formula & space group & system & expt. & functional & remark & result \\
\hline
In₅Ga₃Te₈ & #139 & neutral antisite In on the Te sublattice (next to 1 Ga and 5 In), simulation box of 32 atoms & - & DFT-PBEsol & - & density of electronic states g(E) within roughly 0.4 eV on either side of the Fermi level 0.400 states/eV per atom \\
Ca₂PtNiN & #123 & - & - & rev-vdW-DF2 & - & density of electronic states g(E) within roughly 0.4 eV on either side of the Fermi level 0.393 states/eV per atom \\
Co₄Ni₄N & #139 & periodic 1/1 multilayer & - & SOGGA & - & density of electronic states g(E) within roughly 0.4 eV on either side of the Fermi level 1.331 states/eV per atom; near-EF spin polarization -58.54 %; largest on-site spin moment 1.253 Bohr magnetons \\
Ba₆Zn₂HgIn₃ & #71 & - & - & r2SCAN+SOC & - & density of electronic states g(E) within roughly 0.4 eV on either side of the Fermi level 0.743 states/eV per atom \\
Zr₂InGa₂ & #127 & Al-for-Ga substitution, 1-in-12 replacement & - & DFT-PBEsol & - & density of electronic states g(E) within roughly 0.4 eV on either side of the Fermi level 0.482 states/eV per atom \\
LaAuAlGa2 & Imm2 & - & - & SCAN+rVV10 & - & density of electronic states g(E) within roughly 0.4 eV on either side of the Fermi level 0.255 states/eV per atom \\
HfWMo2Te8 & C2 & - & - & DFT (LDA) & - & density of electronic states g(E) within roughly 0.4 eV on either side of the Fermi level 0.509 states/eV per atom \\
LaCoGe3 & I4mm & Ga substituting for Ge (5-fold site), 1 in 15 & - & r2SCAN+rVV10+SOC & - & density of electronic states g(E) within roughly 0.4 eV on either side of the Fermi level 0.367 states/eV per atom \\
Pd13Ag3 & Amm2 & Cu substituting for Pd (site 5 of 7), 1 in 26 & - & DFT-PBEsol & - & density of electronic states g(E) within roughly 0.4 eV on either side of the Fermi level 1.362 states/eV per atom \\
Rh10SnGe5 & Pm & -3% biaxial strain in the (001) plane & - & DFT-HSE06 & - & density of electronic states g(E) within roughly 0.4 eV on either side of the Fermi level 0.387 states/eV per atom \\
La6RuIr2Rh & R3 & - & - & r2SCAN+SOC & - & density of electronic states g(E) within roughly 0.4 eV on either side of the Fermi level 0.541 states/eV per atom \\
TiNb₁₀ & #12 & Sc-for-Nb substitution (site 1 of 5), 1-in-30 replacement & - & HSEsol & - & density of electronic states g(E) within roughly 0.4 eV on either side of the Fermi level 1.160 states/eV per atom \\
TiGe2 & Pnma & - & - & DFT-r2SCAN & - & density of electronic states g(E) within roughly 0.4 eV on either side of the Fermi level 0.311 states/eV per atom \\
cuprokalininite (copper thiochromite) & - & Al-for-Cu substitution, 1-in-4 replacement & - & DFT-PBEsol & - & density of electronic states g(E) within roughly 0.4 eV on either side of the Fermi level 0.309 states/eV per atom; near-EF spin polarization 82.02 %; net spin magnetisation per cell 21.98 Bohr magnetons; largest on-site spin moment 2.750 Bohr magnetons \\
NbW₂MoS₈ & #44 & neutral antisite Mo on the W sublattice, simulation box of 24 atoms & - & r2SCAN+D3(BJ) & - & density of electronic states g(E) within roughly 0.4 eV on either side of the Fermi level 0.273 states/eV per atom \\
Nb₂WSi₃C₆ & #156 & -2% strain applied along the [11̄00] axis & - & DFT-HSE06 & - & density of electronic states g(E) within roughly 0.4 eV on either side of the Fermi level 0.202 states/eV per atom \\
paramelaconite (Cu₄O₃) & - & -2.4% (110) biaxial strain & Cu4O3 (I41/amd): ordered moment = 0.46 μB (for Cu, on Cu²⁺, the only magnetic site, by neutron diffraction, on a natural single crystal) & DFT-PBEsol & - & density of electronic states g(E) within roughly 0.4 eV on either side of the Fermi level 0.441 states/eV per atom; near-EF spin polarization 2.56 %; largest on-site spin moment 0.250 Bohr magnetons \\
Ba₄Ag₃Ga & #25 & neutral vacancy on the Ba sublattice (next to 6 Ag and 1 Ga), simulation box of 32 atoms & - & DFT-HSE06 & - & density of electronic states g(E) within roughly 0.4 eV on either side of the Fermi level 0.637 states/eV per atom \\
La₄P₃F & #65 & Se-for-P substitution (site 2 of 2), 1-in-12 replacement & - & DFT-HSE06 & doubtful: the cells may differ in a second way, such as a distortion that only some of them made, so their differences needn't come from the stated change & density of electronic states g(E) within roughly 0.4 eV on either side of the Fermi level 0.356 states/eV per atom \\
V₂MoS₈ & #35 & P = 1 GPa & - & r2SCAN+D3(BJ) & - & density of electronic states g(E) within roughly 0.4 eV on either side of the Fermi level 0.316 states/eV per atom \\
LiLaGe₂ & #62 & As-for-Ge substitution (4-fold site), 1-in-16 replacement & - & DFT-r2SCAN & - & density of electronic states g(E) within roughly 0.4 eV on either side of the Fermi level 0.284 states/eV per atom \\
CrMoPt₆ & #187 & - & - & TM & - & density of electronic states g(E) within roughly 0.4 eV on either side of the Fermi level 1.088 states/eV per atom; near-EF spin polarization 29.68 %; largest on-site spin moment 2.964 Bohr magnetons; formation energy referenced to the P63/mmc phases of MoPt₃ and CrPt₃ -13.36 meV atom⁻¹ \\
Sc₅Bi₃S & #193 & W-for-Bi substitution, W doping level: 16.7% & - & rMS-RPBEl & - & density of electronic states g(E) within roughly 0.4 eV on either side of the Fermi level 0.612 states/eV per atom \\
Ag3AlF8 & C222 & +2% uniaxial strain along [100], other dimensions held & - & DFT-PBEsol & - & density of electronic states g(E) within roughly 0.4 eV on either side of the Fermi level 0.523 states/eV per atom; energy difference ΔE with respect to the unstrained lattice 0.306 meV atom⁻¹; σ_uniaxial (tensile > 0) 0.917 GPa \\
SrZn₂AlGe & #5 & - & - & DFT-PBEsol & - & density of electronic states g(E) within roughly 0.4 eV on either side of the Fermi level 0.229 states/eV per atom \\
BaMgGa₃ & #119 & - & - & DFT-HSE06 & - & density of electronic states g(E) within roughly 0.4 eV on either side of the Fermi level 0.287 states/eV per atom \\
Nb₄Mo₃Pt & #47 & - & - & HSEsol & - & density of electronic states g(E) within roughly 0.4 eV on either side of the Fermi level 0.508 states/eV per atom \\
LaCu₂Sb₂S₂O₄ & #139 & neutral vacancy on the Cu sublattice, simulation box of 44 atoms & - & HSE06+D3(BJ) & - & density of electronic states g(E) within roughly 0.4 eV on either side of the Fermi level 0.229 states/eV per atom \\
TiAl₃ (titanium trialuminide) & #139 & Sc-for-Al substitution (site 2 of 5), Sc doping level: 4.17% & - & HISS & - & density of electronic states g(E) within roughly 0.4 eV on either side of the Fermi level 0.335 states/eV per atom \\
Pt₂GeSi & #31 & - & - & DFT (LDA) & - & density of electronic states g(E) within roughly 0.4 eV on either side of the Fermi level 0.266 states/eV per atom \\
Zr5Ru & C2/m & Hf substituting for Zr (13-fold site), 1 in 30 & - & DFT-PBEsol & - & density of electronic states g(E) within roughly 0.4 eV on either side of the Fermi level 1.149 states/eV per atom \\
ScNiCu & #107 & Pt-for-Cu substitution, 1-in-9 replacement & - & DFT-HSE06 & - & density of electronic states g(E) within roughly 0.4 eV on either side of the Fermi level 0.500 states/eV per atom \\